Computed values

| Compound | Symmetry | Case | Functional | Remark | net magnetization [μ_B/atom] | measured |
|---|---|---|---|---|---|---|
| Ni₂Ag₂TeO₆ | C2/m, monoclinic | - | r2SCAN+U | - | 0.00 | - |
| Pd₂IrLa₈ | C2/m, monoclinic | - | r2SCAN | - | 0.13 | - |
| Bi₂Eu₂Sr₂O | I4/mmm, tetragonal | - | r2SCAN+rVV10 | - | 2.00 | - |
| NpSrNa₂O₄ | P2/m, monoclinic | - | r2SCAN | - | 0.38 | - |
| SnZnRhCo | F4̄3m, cubic | - | r2SCAN | - | 0.00 | - |
| LaMn4C4 | Cm | - | r2SCAN | - | 0.67 | - |
| AgCoHf₄ | P4/mmm, tetragonal | - | LDA | - | 0.00 | - |
| ordered Mg₀.₇₅Cd₀.₂₅VF₄ | Imm2, orthorhombic | - | r2SCAN+U | the magnetic order is undecided | 0.00 | - |
| Fe3Ir8 | - | (100) film, about 8 Å thick ({510} on the underlying cubic axes) | HSEsol | - | 1.11 | - |
| Sn₂FeLiO₆ | R3, rhombohedral | ↑↑↓ | r2SCAN | - | 0.17 | - |
| CoLaSb₃ | Pbcm, orthorhombic | - | r2SCAN | - | 0.13 | - |
| ilmenite TiNiO₃ | - | uniaxial strain ε = -1% along [0001] | B3LYP | not the ground state | 0.40 | unstrained TiNiO3 (R-3): saturation moment per atom = 0.446 μB (in a saturating field, 1.5 K, pulsed-field magnetisation) |
| Al₂CoPd₆ | Fmmm, orthorhombic | +2% (001) biaxial strain | PBEsol | - | 0.25 | - |
| Al₂Si₈C₉O | P2₁, monoclinic | - | r2SCAN+rVV10 | - | 0.00 | - |
| Zn₃MnTe₄ | P4̄2m, tetragonal | -0.8% (110) biaxial strain | HSE06 | - | 0.00 | - |
| Ce2MnScS6 | R3 | - | r2SCAN | - | 0.60 | - |
| RuCa₂Na₃O₆ | C2/m, monoclinic | - | r2SCAN | - | 0.00 | - |
| reidite (ZrSiO₄) | - | - | r2SCAN | - | 0.00 | - |
| NbSc₂Ba₃O₉ | P3̄m1, trigonal | - | r2SCAN | - | 0.07 | - |
| Mg3Ta2N4 | P-3m1 | - | r2SCAN | the magnetic order is undecided | 0.14 | - |
| Pt₇MnSb₂ | I4/mmm, tetragonal | - | r2SCAN | - | 0.00 | - |
| Al₂Co₃Fe | P4/mmm, tetragonal | - | MS-PBEl | - | 0.87 | - |
| As₄S₃₀ | P1, triclinic | - | r2SCAN+D4 | - | 0.00 | - |
| Np2SbO2 | I4/mmm | - | r2SCAN+rVV10 | - | 0.00 | - |
| YCaLi₃SiN₄ | C2/m, monoclinic | - | r2SCAN | - | 0.00 | - |
| ordered CaTe₀.₂₅Se₀.₇₅ | R3̄m, rhombohedral | - | r2SCAN+rVV10 | - | 0.00 | - |
| CuCo₃N | Pm3̄m, cubic | - | r2SCAN+SOC | - | 0.99 | - |
| HfRbF₅ | P1̄, triclinic | - | PBE0 | - | 0.00 | - |
| MnEuSbF | P4/nmm, tetragonal | - | r2SCAN | - | 0.00 | - |
| Ag₂AuNi | R3m, rhombohedral | - | PBEsol | - | 0.07 | - |
| BiPdYb | F4̄3m, cubic | - | r2SCAN+rVV10 | - | 0.00 | - |
| UMn₂Li₃Se₆ | C2/m, monoclinic | - | r2SCAN | - | 0.92 | - |